Task: estimate the r2SCAN meta-GGA result for hexagonal Ta2AlLiO5 in No. 188.
Answer: volume 10.4 Å³/atom

Task: estimate the HSE06 hybrid DFT result for Ruddlesden–Popper Sn2Ba3O7.
Answer: volume 15.3 Å³/atom

Task: estimate the HSE06 hybrid DFT result for rhombohedral MoHfC2 in No. 160.
Answer: volume 11.3 Å³/atom

Task: estimate the r2SCAN+D4 result for cubic NaI in No. 225.
Answer: volume 33.2 Å³/atom
Experiment gives it a volume of 33.90 Å³/atom (diffraction).

Q: What does r2SCAN+U give for monoclinic MnSnP2O8 in No. 11?
A: The volume is 12.4 Å³/atom.

Q: What does r2SCAN+rVV10 give for triclinic Fe(CH6N4S)2(SCN)2 in No. 2?
A: The volume is 10.6 Å³/atom.
In experiments on it, the volume is 11.52 Å³/atom (273 K, diffraction).

Task: estimate the r2SCAN meta-GGA result for orthorhombic Mn3As2 in No. 36.
Answer: volume 17.1 Å³/atom

Q: What does r2SCAN meta-GGA give for ThCr2Si2-type Rh2SrAs2?
A: The volume is 19.9 Å³/atom.

Task: estimate the DFT (PBEsol) result for monoclinic MoZnO4 in No. 15.
Answer: volume 11.3 Å³/atom
As measured, MoZnO4 (P-1) has a volume of 14.27 Å³/atom (diffraction).

Q: What does r2SCAN meta-GGA give for monoclinic As2Te2Se in No. 14?
A: The volume is 31.1 Å³/atom.

Task: estimate the r2SCAN meta-GGA result for LiBaAgGeS4 in I-4.
Answer: volume 23.1 Å³/atom

Task: estimate the r2SCAN meta-GGA result for CaAg2As2 in I4/mmm.
Answer: volume 21.1 Å³/atom

Task: estimate the r2SCAN meta-GGA result for tetragonal CuNb5 in No. 123.
Answer: volume 17.0 Å³/atom

Task: estimate the PET-OMat-S (machine-learned potential) result for monoclinic ordered LaSn0.25Ge0.75 in No. 8.
Answer: volume 28.5 Å³/atom

Q: What does PET-OMat-S (machine-learned potential) give for CaIrO3-type Fe2O3 ((010) in-plane biaxial strain of +1.2%)?
A: The volume is 10.1 Å³/atom.
In the lab, unstrained Fe2O3 (R-3c) shows a volume of 10.09 Å³/atom (diffraction).

Q: What does r2SCAN meta-GGA give for orthorhombic Rh2PdZnO6 in No. 65?
A: The volume is 11.0 Å³/atom.

Task: estimate the PET-OMat-S (machine-learned potential) result for rhombohedral ordered Mg0.25Cd0.75S0.5Se0.5 in No. 160 ((0001) in-plane biaxial strain of -2%).
Answer: volume 21.1 Å³/atom

Task: estimate the r2SCAN+rVV10 result for monoclinic IrSnTe in No. 14.
Answer: volume 22.5 Å³/atom

Q: What does r2SCAN meta-GGA give for c-Zr3N4?
A: The volume is 11.1 Å³/atom.
In the lab, it shows a volume of 10.94 Å³/atom (diffraction).

Q: What does MS2 give for antiperovskite Na3SeH?
A: The volume is 18.1 Å³/atom.

Task: estimate the OFR2 result for Ba2SnSbO6 in Fm-3m.
Answer: volume 14.6 Å³/atom

Task: estimate the HSE06 hybrid DFT result for M'-TaGdO4.
Answer: volume 12.7 Å³/atom
Experiment gives TaGdO4 (P2/c) a volume of 12.61 Å³/atom (diffraction).

Task: estimate the GFN1-xTB (tight binding) result for orthorhombic ordered Sn0.125Ge0.625Si0.25 in No. 35 ((001) in-plane biaxial strain of +4.5%).
Answer: volume 25.5 Å³/atom

Q: What does r2SCAN+rVV10 give for trigonal CaP3NOF18 in No. 143?
A: The volume is 13.1 Å³/atom.